Q: What does r2SCAN meta-GGA give for Pa2GeSi5 (P4/mmm)?
A: The average volume per atom is 17.6 A^3/atom.

Task: estimate the r2SCAN meta-GGA result for Pr2ScSi2 (P4/mbm).
Answer: average volume per atom 24.7 A^3/atom

Task: estimate the r2SCAN+SOC result for La₃YLu₂Se₃S₃ (Cm).
Answer: average volume per atom 24.0 A^3/atom

Task: estimate the r2SCAN+rVV10 result for Ba₃VS₅ (Pnma).
Answer: average volume per atom 27.4 A^3/atom

Q: What does PET-MAD-S 1.6 (machine-learned potential) give for TaPt₂ (Cmcm)?
A: The average volume per atom is 16.1 A^3/atom.
As measured, it has a volume of 15.90 Å³/atom (diffraction).

Q: What does HSE06 hybrid DFT give for ordered Sn₀.₅Si₀.₅Ge₂N₄ (Pm)?
A: The average volume per atom is 12.6 A^3/atom.

Q: What does r2SCAN meta-GGA give for V₂SiO₅ (I4₁/amd) (uniaxially strained by -4.5% along [001])?
A: The average volume per atom is 10.9 A^3/atom.

Task: estimate the r2SCAN meta-GGA result for Gd(TeO3)Br (Pnma).
Answer: average volume per atom 21.0 A^3/atom

Task: estimate the r2SCAN meta-GGA result for ZrPt9Zn2 (P4/mmm).
Answer: average volume per atom 15.3 A^3/atom

Task: estimate the DFT (PBE) result for palladium(II) iodate (Pd(IO₃)₂) (Pbca).
Answer: average volume per atom 17.5 A^3/atom
Measurements on Pd(IO3)2 (Pbca) find a volume of 14.76 Å³/atom (293 K, diffraction).

Q: What does PET-OMat-S (machine-learned potential) give for Ni₆In (R-3)?
A: The average volume per atom is 12.2 A^3/atom.

Q: What does r2SCAN meta-GGA give for V6Al2C (Immm)?
A: The average volume per atom is 13.0 A^3/atom.

Q: What does HSE06 hybrid DFT give for TiNb5NiPt (Pmm2)?
A: The average volume per atom is 16.4 A^3/atom.

Q: What does r2SCAN meta-GGA give for SrHfAs₂ (R-3m)?
A: The average volume per atom is 24.6 A^3/atom.

Q: What does r2SCAN meta-GGA give for Ni₃AgSn₂Sb (Cm)?
A: The average volume per atom is 17.3 A^3/atom.

Task: estimate the DFT (PBEsol) result for Ba₂BiSbO₆ (R-3) (+0.5% (0001) biaxial strain).
Answer: average volume per atom 15.6 A^3/atom
Experiment gives unstrained Ba2BiSbO6 (R-3) a volume of 15.66 Å³/atom (diffraction).

Q: What does r2SCAN+rVV10 give for NiHfSe₄ (P2)?
A: The average volume per atom is 21.6 A^3/atom.

Q: What does SCAN give for vanadium digermanide (VGe₂) (I4/mmm)?
A: The average volume per atom is 14.3 A^3/atom.

Task: estimate the DFT-LDA result for pseudobrookite-type magnesium dititanate.
Answer: average volume per atom 11.1 A^3/atom
In the lab, it shows a volume of 11.37 Å³/atom (diffraction).

Task: estimate the r2SCAN meta-GGA result for InNiF₆ (R-3) (uniaxially strained by +3% along [0001]).
Answer: average volume per atom 12.8 A^3/atom

Q: What does r2SCAN meta-GGA give for NaMg3(HAsO4)2(AsO4) (C2/c)?
A: The average volume per atom is 10.9 A^3/atom.

Task: estimate the r2SCAN+rVV10 result for KZnInP₂ (C2/m).
Answer: average volume per atom 25.3 A^3/atom

Q: What does r2SCAN+rVV10 give for calcium D-gluconate (C₁₂H₂₂CaO₁₄) (C2)?
A: The average volume per atom is 8.1 A^3/atom.

Task: estimate the r2SCAN+rVV10 result for α-NaFeO2-type SrHfN₂ (R-3m).
Answer: average volume per atom 14.2 A^3/atom

Task: estimate the r2SCAN meta-GGA result for PdAu₂O₄ (P4/ncc).
Answer: average volume per atom 12.8 A^3/atom

Q: What does r2SCAN meta-GGA give for SrAgScS₃ (P2₁/m)?
A: The average volume per atom is 21.8 A^3/atom.

Task: estimate the DFT (PBEsol) result for NbAgIn₂ (P4/mmm).
Answer: average volume per atom 18.9 A^3/atom

Q: What does r2SCAN meta-GGA give for Rb₃Ag(PO₄)₂ (P-1)?
A: The average volume per atom is 18.0 A^3/atom.

Task: estimate the DFT (PBEsol) result for CsNa₂SbSeS₃ (Cm).
Answer: average volume per atom 30.0 A^3/atom

Q: What does r2SCANh give for Cu2CoSiO5 (C2/m)?
A: The average volume per atom is 11.3 A^3/atom.

Task: estimate the rev-vdW-DF2 result for copper gallium ditelluride (CuGaTe₂) (Pm) (-0.8% (001) biaxial strain).
Answer: average volume per atom 25.7 A^3/atom

Task: estimate the PET-OMat-S (machine-learned potential) result for Nb4WB6 (Cmmm).
Answer: average volume per atom 10.8 A^3/atom